Computed values

r2SCAN+rVV10 predicts that Cd₂Re₂O₇ (space group No. 227) has a formation enthalpy of -1.59 eV atom⁻¹. r2SCAN predicts that ScMg₃ (space group No. 194) has a formation enthalpy of -0.03 eV atom⁻¹. r2SCAN+rVV10 gives NH₄PH₂S₂ (space group No. 67) a formation enthalpy of -0.33 eV atom⁻¹. r2SCAN gives SrYRu₂Si₂ (space group No. 99) a formation enthalpy of -0.73 eV atom⁻¹. N12 predicts that Al4Te2SeS (space group R3m) (remark: doubtful: it includes the strain energy of another functional's geometry) has a formation enthalpy of -0.36 eV atom⁻¹. r2SCAN+rVV10 gives the random-alloy phase of HgₓCd₁₋ₓTe (x = 0.486) (space group No. 216) a formation enthalpy of -0.34 eV atom⁻¹. r2SCAN+rVV10 predicts that Ba6RhI3Br2 (space group C2/m) has a formation enthalpy of -1.50 eV atom⁻¹. vdW-DF3-opt1 predicts that Hg2GeTe4 (space group I-4) has a formation enthalpy of -0.06 eV atom⁻¹. r2SCAN gives Li₂CaZrF₈ (space group No. 82) a formation enthalpy of -3.85 eV atom⁻¹. r2SCAN predicts that KTlF₂ (space group No. 11) has a formation enthalpy of -2.38 eV atom⁻¹. PBE predicts that Heusler Co₂FeGe (space group No. 225) has a formation enthalpy of -0.15 eV atom⁻¹. As measured, it has a formation enthalpy of -46.39 kJ/mol, or -0.1202 eV/atom (powder, 298 K, high-temperature direct synthesis calorimetry). r2SCAN predicts that FeCo₂Pd₃ (space group No. 65) has a formation enthalpy of -0.03 eV atom⁻¹.